Computed values

NiFe in No. 65
functional: MACE-MPA-0 (machine-learned potential)
cell volume per atom: 11.5 Å3/atom
expt.: NiFe (P4/mmm): volume 11.49 Å³/atom (diffraction)

Rb3Cd2MnCl9 in No. 164
functional: DFT-HSE06
largest sphere-integrated Mn moment magnitude: 4.47 Bohr magnetons

AlTi2V2S8 in No. 44
functional: DFT-r2SCAN
heat of formation: -1.41 eV per atom

AgScTe2O8 in No. 65
functional: DFT-r2SCAN
K0: 148 GPa

TlGdW2O8 in No. 15
functional: DFT-HSE06
calculated energy band gap: 4.33 eV

MgCd3O4 in No. 65, at 300 K
functional: DFT-r2SCAN
frequency ω at which the normalized cumulative κL of 100 nm grains reaches 50%: 78 1/cm
frequency ω at which the normalized cumulative κL of 100 nm grains reaches 90%: 239 1/cm

CdMnGeO4 in No. 62
functional: r2SCAN+U+rVV10
shear modulus: 36.9 GPa
modulus of elasticity: 101 GPa

Sr2CaSnSe4 in No. 10
functional: DFT-HSE06
calculated energy band gap: 2.37 eV

MgWO4(010) covered by Co(0001)
functional: r2SCAN+rVV10
equilibrium interfacial distance d0: 2.09 Å

Tl2Cr2TeS6 in No. 12
functional: DFT-r2SCAN
VB effective density of states at 300 K: 2.6e+19 per cm³
energy separation to the next valence band of the same spin: 1.08 eV
energy separation between the spin-up and spin-down valence-band maxima: 0.70 eV

Na2Ag2HfSe4 in No. 12
functional: DFT-r2SCAN
calculated energy band gap: 0.67 eV

Zn4HgSeTe4 in No. 1, +0.8% biaxial strain in the (001) plane
functional: DFT-PBEsol
conduction-band effective mass: 0.06 m_e

TiNiSi4 in No. 166, -1.5% uniaxial strain along [11-20]
functional: DFT-HSE06
average DOS within approximately ±0.2 eV of the Fermi level: 0.264 states/eV per atom
E(ε) − E(0): 1.538 meV/atom
uniaxial stress (tension positive): -2.376 GPa

TmIn3(100)/BaS(100) interface, lattice match 2
functional: r2SCAN+rVV10
remark: this method failed a lab check: work of separation
W_sep: 0.608 J/m2

CuCd2GaSe4 in No. 121
functional: r2SCAN+rVV10
root-mean-square displacement of Cu along one axis at 298 K: 0.144 Å
root-mean-square displacement of Cd along one axis at 298 K: 0.134 Å
root-mean-square displacement of Ga along one axis at 298 K: 0.109 Å
root-mean-square displacement of Se along one axis at 298 K: 0.112 Å

LiPbWF8 in No. 82
functional: r2SCAN+U
ΔE_hull: 21 meV/atom
crystal density: 6.14 g cm⁻³